Computed values

Compound  Space group  Case  experiment  Functional  Remark  Result
ordered In3.75Ga0.25Sn  P4/mmm  -  -  DFT-r2SCAN  -  cohesive energy 2.53 eV per atom; Fermi-level density of states 0.38 per eV per atom; bare Sommerfeld coefficient 4.40 mJ/(mol K²); mass per unit volume 7.21 g/cc; formation energy per atom including spin-orbit coupling 0.059 eV per atom
AlNbO4  Pbcn  -  -  DFT-r2SCAN  -  vibrational entropy S_vib at T = 50 K 2.4 J/(mol K); vibrational entropy S_vib at T = 100 K 13.2 J/(mol K); vibrational entropy S_vib at T = 200 K 48.0 J/(mol K); vibrational entropy S_vib at T = 298 K 84.6 J/(mol K); vibrational entropy S_vib at T = 600 K 169.8 J/(mol K); vibrational entropy S_vib at T = 1000 K 241.8 J/(mol K)
Hf3Rh2CuGaAl2  Amm2  -  -  DFT-r2SCAN  -  formation energy relative to the convex hull 16 meV atom⁻¹; cohesive energy 5.64 eV per atom; Fermi-level density of states 0.24 per eV per atom; bare Sommerfeld coefficient 5.04 mJ/(mol K²); mass per unit volume 10.4 g/cc; formation energy per atom including spin-orbit coupling -0.760 eV per atom
MnFe3Ni  R3m  -  -  PBEsol+DMFT  -  coefficient of the T-linear term in the electronic heat capacity 36.060 mJ/(mol K²)
Nb6RuZn  Pm-3  -  -  DFT-r2SCAN  -  formation energy relative to the convex hull 12 meV atom⁻¹; cohesive energy 5.96 eV per atom; Fermi-level density of states 0.56 per eV per atom; bare Sommerfeld coefficient 10.56 mJ/(mol K²); mass per unit volume 8.84 g/cc
LaPt3Ga6  P21/m  -  -  DFT-r2SCAN  -  formation energy relative to the convex hull 42 meV atom⁻¹; cohesive energy 4.57 eV per atom; Fermi-level density of states 0.32 per eV per atom; bare Sommerfeld coefficient 7.5 mJ/(mol K²); mass per unit volume 10.43 g/cc; formation energy per atom including spin-orbit coupling -0.761 eV per atom
oP10-FeB4  -  -  Sommerfeld coefficient 10.2 mJ/(mol K²) (from the specific heat)  PBEsol+DMFT  -  coefficient of the T-linear term in the electronic heat capacity 5.040 mJ/(mol K²)
MnSi2  P4/mmm  -  -  PBEsol+DMFT  -  coefficient of the T-linear term in the electronic heat capacity 11.337 mJ/(mol K²)
Zr4TiGa  P4/mmm  -  -  PBEsol+DMFT  -  coefficient of the T-linear term in the electronic heat capacity 18.108 mJ/(mol K²)
MoNi5Cu2  I4/mmm  -  -  DFT-r2SCAN  -  formation energy relative to the convex hull 36 meV atom⁻¹; cohesive energy 4.58 eV per atom; Fermi-level density of states 0.95 per eV per atom; bare Sommerfeld coefficient 17.84 mJ/(mol K²); mass per unit volume 9.52 g/cc
amorphous Si19.7La9.5Mg8.7O62.2  -  -  -  r2SCAN+rVV10  a learned potential made the glass  vibrational entropy at room temperature 2.08 k_B per atom; ZPE 85.8 meV atom⁻¹
RuFe2Al3  P4/mmm  -  -  PBEsol+DMFT  -  coefficient of the T-linear term in the electronic heat capacity 30.948 mJ/(mol K²)
amorphous germanium-arsenic-tellurium-selenium (41 at.% Ge, 20 at.% As, 31 at.% Te and 8 at.% Se)  -  -  -  r2SCAN+rVV10  a learned potential made the glass  vibrational entropy at room temperature 5.05 k_B per atom; ZPE 24.5 meV atom⁻¹
AgSbTe  C2/m  -  -  r2SCAN+rVV10  -  formation energy relative to the convex hull 82 meV atom⁻¹; cohesive energy 2.82 eV per atom; Fermi-level density of states 0.33 per eV per atom; bare Sommerfeld coefficient 2.34 mJ/(mol K²); mass per unit volume 7.43 g/cc; formation energy per atom including spin-orbit coupling 0.009 eV per atom
amorphous Ti39Hf31Zr19Nb11 oxide  -  -  -  r2SCAN+rVV10  a learned potential made the glass  vibrational entropy at room temperature 2.21 k_B per atom; ZPE 71.7 meV atom⁻¹
CaCO3  C2/c  -  CaCO3 (R-3c): heat capacity 81.88 J/(mol K) (298 K)  r2SCAN, harmonic, at constant volume  -  C_V(298 K) from r2SCAN harmonic phonons 78.5 J/(mol K)
NbBO4  I-4  -  -  r2SCAN, harmonic  -  r2SCAN ratio of the top to the bottom of the first phonon gap (1 if gapless) 1.75; vibrational zero-point energy at the r²SCAN level 94.1 meV atom⁻¹; harmonic vibrational entropy at 298 K from r2SCAN 105.0 J/(mol K)
Y4Ni2Ru  C2/m  -  -  DFT-r2SCAN  -  formation energy relative to the convex hull 91 meV atom⁻¹; cohesive energy 4.85 eV per atom; Fermi-level density of states 0.69 per eV per atom; bare Sommerfeld coefficient 11.34 mJ/(mol K²); mass per unit volume 6.09 g/cc
Sc2Rh4Ir2C  I4/mmm  -  -  DFT-r2SCAN  -  formation energy relative to the convex hull 0.0 meV atom⁻¹; cohesive energy 6.43 eV per atom; Fermi-level density of states 0.48 per eV per atom; bare Sommerfeld coefficient 10.17 mJ/(mol K²); mass per unit volume 11.86 g/cc; formation energy per atom including spin-orbit coupling -0.682 eV per atom
La2TeS2  P-3m1  -  -  r2SCAN+rVV10  -  heat capacity at constant volume (50 K) 46.5 J/(mol K); heat capacity at constant volume (100 K) 84.5 J/(mol K); heat capacity at constant volume (200 K) 111.0 J/(mol K); heat capacity at constant volume (298 K) 118.0 J/(mol K); heat capacity at constant volume (600 K) 123.0 J/(mol K); heat capacity at constant volume (1000 K) 124.0 J/(mol K)
La5Sb4Te  Immm  -  -  r2SCAN+rVV10  -  formation energy relative to the convex hull 3 meV atom⁻¹; cohesive energy 5.10 eV per atom; Fermi-level density of states 0.27 per eV per atom; bare Sommerfeld coefficient 6.3 mJ/(mol K²); mass per unit volume 6.28 g/cc; formation energy per atom including spin-orbit coupling -1.621 eV per atom
BiP2O6  Cmcm  -  -  DFT-r2SCAN  -  formation energy relative to the convex hull 106 meV atom⁻¹; cohesive energy 4.89 eV per atom; Fermi-level density of states 0.05 per eV per atom; bare Sommerfeld coefficient 1.08 mJ/(mol K²); mass per unit volume 4.65 g/cc; formation energy per atom including spin-orbit coupling -1.962 eV per atom
Y4B3C4  P-1  -  -  PET-MAD corrected by r2SCAN+rVV10, by thermodynamic integration  -  melting temperature 1912 K; heat of fusion by a potential corrected by DFT 245 kJ/mol; volume change on melting (DFT-corrected potential) 8.2 %
Ti2GaC  R3m  -  -  DFT-r2SCAN  -  formation energy relative to the convex hull 34 meV atom⁻¹; cohesive energy 5.77 eV per atom; Fermi-level density of states 0.27 per eV per atom; bare Sommerfeld coefficient 2.56 mJ/(mol K²); mass per unit volume 5.40 g/cc
Ni4Cu5Al3  P3m1  -  -  PBEsol+DMFT  -  coefficient of the T-linear term in the electronic heat capacity 14.51 mJ/(mol K²)
CrZr3S8  R-3m  -  -  r2SCAN+rVV10  -  heat capacity at constant volume (50 K) 60 J/(mol K); heat capacity at constant volume (100 K) 149 J/(mol K); heat capacity at constant volume (200 K) 242 J/(mol K); heat capacity at constant volume (298 K) 271 J/(mol K); heat capacity at constant volume (600 K) 292 J/(mol K); heat capacity at constant volume (1000 K) 296 J/(mol K)
Co  Fm-3m  -3% uniaxial strain along [001]  unstrained Co (hex, P63/mmc): Sommerfeld coefficient 4.7 mJ/(mol K²)  PBEsol+DMFT  -  coefficient of the T-linear term in the electronic heat capacity 11.74 mJ/(mol K²)
La2Ni2Si  Immm  -  -  DFT-r2SCAN  -  formation energy relative to the convex hull 48 meV atom⁻¹; cohesive energy 4.90 eV per atom; Fermi-level density of states 0.61 per eV per atom; bare Sommerfeld coefficient 7.15 mJ/(mol K²); mass per unit volume 7.03 g/cc
ScCoGa4  Cmcm  -  -  DFT-r2SCAN  -  formation energy relative to the convex hull 56 meV atom⁻¹; cohesive energy 3.76 eV per atom; Fermi-level density of states 0.33 per eV per atom; bare Sommerfeld coefficient 4.62 mJ/(mol K²); mass per unit volume 6.76 g/cc
DyS2  P4/nmm  -  DyS2 (tetragonal): density 6.48 g/cm³  DFT-r2SCAN  -  formation energy relative to the convex hull 79 meV atom⁻¹; Fermi-level density of states 0.13 per eV per atom; bare Sommerfeld coefficient 0.90 mJ/(mol K²); mass per unit volume 6.40 g/cc
rock-salt CaO  Fm-3m  -  linear thermal expansion coefficient 13.8 10⁻⁶/K (rock salt), Grüneisen parameter 1.27, heat capacity 42 J/(mol K) (single crystal, 298 K), standard entropy 38.2 J/(mol K) (lime)  DFT-PBEsol  -  linear CTE α_avg (300 K) 11.84 10⁻⁶/K; macroscopic Grüneisen parameter at room temperature 1.602; C_P(T = 300 K) 42.88 J/(mol K); entropy at 298.15 K 40.10 J/(mol K)
Rb2PbThSe4  P2/m  -  -  r2SCAN+rVV10  -  heat capacity at constant volume (50 K) 108.8 J/(mol K); heat capacity at constant volume (100 K) 166.4 J/(mol K); heat capacity at constant volume (200 K) 190.4 J/(mol K); heat capacity at constant volume (298 K) 195.2 J/(mol K); heat capacity at constant volume (600 K) 198.4 J/(mol K); heat capacity at constant volume (1000 K) 199.2 J/(mol K)